| Crystal | Symmetry | Case | Method | Remark | Result | expt. |
|---|---|---|---|---|---|---|
| I4<sub>1</sub>/amd TbPO<sub>4</sub>(100)/Fd-3m ZnAl<sub>2</sub>S<sub>4</sub>(111) junction | - | - | r2SCAN+rVV10 | - | work of separation 1.03 J/m²; shortest distance across 1.78 Å; interface dipole -0.05 eV | - |
| cubic VOs | Pm-3m | - | DFT (r2SCAN) | - | mean spins with what they induce (V) 0.73 μB | - |
| orthorhombic LaRh<sub>2</sub>Al<sub>10</sub> | Cmcm | - | DFT (r2SCAN) | - | volume 16 Å³ per atom | - |
| ilmenite NiTiO<sub>3</sub> | - | - | PBE0 | - | static dielectric constant 19 | static permittivity = 14.83 (powder, 0 K, capacitance at 1 kHz) |
| orthorhombic BaErCuS<sub>3</sub> | Cmcm | - | DFT (r2SCAN) | - | mean Bader charge (Ba) 1.49 e; mean Bader charge (Er) 1.95 e; mean Bader charge (Cu) 0.41 e; mean Bader charge (S) -1.28 e | - |
| tetragonal KCuO | I4/mmm | - | hybrid DFT (HSE06) | - | calculated band gap 2.9 eV | - |
| rhombohedral AlSbO<sub>3</sub> | R-3 | - | r2SCAN+rVV10 | - | exfoliation energy 15.3 meV/Å² | - |
| hexagonal Mg<sub>2</sub>AgAl<sub>3</sub> | P6<sub>3</sub>/mmc | - | DFT (r2SCAN) | - | field gradient Vzz (Mg) -0.19 ×10²¹ V/m²; field gradient's asymmetry (Mg) 0.00; quadrupole coupling size (Mg) 0.901 MHz; highest NQR line (Mg) 0.270 MHz; field gradient Vzz (Ag) -4.52 ×10²¹ V/m²; field gradient's asymmetry (Ag) 0.00 | - |
| monoclinic Zn<sub>2</sub>TeSe | Cm | Ni<sub>Zn</sub> defect, 2a position with (x, y, z) = (0.24, 0, 0.75) | r2SCAN+rVV10 with HSE06 band edges | - | transition level above valence band (0/-1) 1.21 eV; transition level below conduction band (0/-1) 0.90 eV | - |
| rhombohedral Sc<sub>3</sub>RhZn<sub>8</sub> | R3m | - | DFT (r2SCAN) | - | field gradient Vzz (Rh) 0.97 ×10²¹ V/m²; field gradient's asymmetry (Rh) 0.00 | - |
| tetragonal Sr<sub>2</sub>Ni<sub>4</sub>Sn<sub>3</sub>Sb | P-4m2 | - | DFT (r2SCAN) | - | states at Fermi level with spin-orbit coupling 0.56 per eV per atom | - |
| tetragonal FrLaNb<sub>2</sub>O<sub>7</sub> | P4/mmm | - | DFT (r2SCAN) | - | field gradient Vzz (Fr) 2.76 ×10²¹ V/m²; field gradient's asymmetry (Fr) 0.00; field gradient Vzz (La) 3.47 ×10²¹ V/m²; field gradient's asymmetry (La) 0.00; quadrupole coupling size (La) 17.3 MHz; highest NQR line (La) 3.71 MHz | - |
| triclinic MgFe<sub>4</sub>(PO<sub>4</sub>)<sub>4</sub> | P1 | - | r2SCAN+U | - | mean Bader charge (Mg) 1.77 e; mean Bader charge (Fe) 1.74 e; mean Bader charge (P) 3.88 e; mean Bader charge (O) -1.52 e | - |
| (11-20)-oriented hexagonal Y<sub>3</sub>MnGaS<sub>7</sub> surface | P6<sub>3</sub> | terminated by Y over YS<sub>2</sub>, from the bulk band edges | DFT (r2SCAN) | - | surface ionization energy 4.1 eV | - |
| (10-10)-oriented hexagonal Sc<sub>5</sub>Sn<sub>3</sub>Si surface | P6<sub>3</sub>/mcm | terminated by Sn over Sc | DFT (r2SCAN) | - | work function 4.6 eV | - |
| Hf3PtN | Pnma | temperature: 300 | DFT (r2SCAN) | - | share of the heat-carrying phonons' scattering that is by four-phonon collisions at 300 K by the Boltzmann equation in r2SCAN 3.4 %; free path beyond which half of the heat is carried at 300 K by the Boltzmann equation in r2SCAN 30.0 nm | - |
| (001)-oriented triclinic Ag<sub>3</sub>SbF<sub>12</sub> surface | P-1 | terminated by F over 2 F, from the bulk band edges | hybrid DFT (HSE06) | - | surface electron affinity 8.1 eV | - |
| Li2O | Fm-3m | +6.75% shear strain between [001] and [110] | DFT (PBEsol) | - | lowest optical phonon at the zone centre (negative if imaginary) 386.9 cm⁻¹; mean electronic relative permittivity 2.950; long-wavelength refractive index (mean over directions) 1.718 | unstrained Li2O (Fm-3m): electronic permittivity = 2.68 (infrared reflectivity), refractive index = 1.64 (at 590 nm) |
| monoclinic BiSb<sub>7</sub>Te<sub>12</sub> | C2/m | holes in the valence band | r2SCAN + SOC | The undoped crystal's own electrons and holes change the coefficient by 10 μV/K or more up to 10¹⁸ per cm³ at 300 K, up to 10¹⁹ at 600 K and up to 10²⁰ at 900 K, and the second set's often at heavier doping and lower temperature too. Those values hang on the gap, and on giving electrons and holes the same relaxation time. r2SCAN usually makes a gap too narrow. In the DFT code and without spin-orbit coupling, HSE06 gives these bands a gap of 0.48 eV | highest power factor over relaxation time (300 K) 22 ×10¹⁰ W/(m K² s); highest power factor over relaxation time (600 K) 39 ×10¹⁰ W/(m K² s); highest power factor over relaxation time (900 K) 49 ×10¹⁰ W/(m K² s) | - |
| cubic Ti<sub>3</sub>NbC<sub>4</sub> | Pm-3m | - | DFT (r2SCAN) | - | shear modulus 209 GPa; Young's modulus 501 GPa | Ti0.75Nb0.25C (alloy, Fm-3m): Young's modulus = 497 GPa (nanoindentation) |
| tetragonal Ti<sub>5</sub>SiB<sub>2</sub> | I4/mcm | - | DFT (r2SCAN) | - | states at the Fermi level per eV per atom of its element (Ti 3d) 0.94; states at the Fermi level per eV per atom of its element (Si 3p) 0.066; states at the Fermi level per eV per atom of its element (B 2p) 0.11 | - |
| cubic Fe<sub>2</sub>Pt<sub>2</sub>O<sub>7</sub> | Fd-3m | - | r2SCAN+U | - | gap slope with pressure 13.4 meV/GPa; calculated gap slope with log volume -3.05 eV; calculated least direct gap slope with log volume -3.05 eV; log moment slope with log volume 0.05; hydrostatic bulk modulus 228 GPa | - |
| rhombohedral ZnMn<sub>3</sub>O<sub>7</sub> | R-3 | - | r2SCAN+U+rVV10 | - | energy above hull 31 meV/atom; density 4.91 g/cm³ | - |
| rhombohedral MgRh<sub>4</sub>Zn<sub>3</sub> | R-3m | - | DFT (r2SCAN) | - | width of hyperbolic range 0.00 eV; mean interband ε2 from 800 to 2500 nm 18 | - |
| tetragonal UCuP<sub>2</sub> | I4/mmm | As<sub>P</sub> defect (4-fold site), 25% As doping | hybrid DFT (HSE06) | - | density of states within about 0.4 eV of the Fermi level 0.298 states/eV per atom; spin polarisation near the Fermi level 43.84 %; net spin moment of the cell 4.322 μB; largest spin moment on one atom 1.953 μB | - |
| rhombohedral KCuAl<sub>2</sub>Cl<sub>8</sub> | R-3 | - | r2SCAN+rVV10 | - | distance to the next valence band 0.00 eV | - |
| hexagonal ScNi<sub>3</sub>Al<sub>2</sub> | P6/mmm | - | DFT (r2SCAN) | - | resistivity times mean free path along worst axis 19.1 ×10⁻¹⁶ Ω m² | - |
| NaInCr2O8 | C2/m | - | DFT (r2SCAN) | doubtful | hole mass (harmonic mean over directions) 1.990 m_e | - |
| tetragonal Sc<sub>4</sub>ZrNi | P4/mmm | - | DFT (r2SCAN) | - | volume 22 Å³ per atom | - |
| alpha-Si3N4 | P31c | interstitial C | r2SCAN with HSE06 band edges | - | unpaired electrons (charge +2) 0.00; unpaired electrons (charge +1) 1; unpaired electrons (charge 0) 0.00; unpaired electrons (charge -2) 0.00 | - |
| tetragonal Fr<sub>2</sub>PCl<sub>5</sub> | I4mm | - | r2SCAN+rVV10 | - | energy above hull 34 meV/atom; density 3.96 g/cm³; formation energy with spin-orbit coupling -1.547 eV/atom | - |
| tetragonal SrWO<sub>4</sub> | P4/nbm | - | r2SCAN + SOC | - | valence spin splitting 0.00 meV; valence spin splitting coefficient α 0.00 eV Å; conduction spin splitting 0.00 meV; conduction spin splitting coefficient α 0.00 eV Å | - |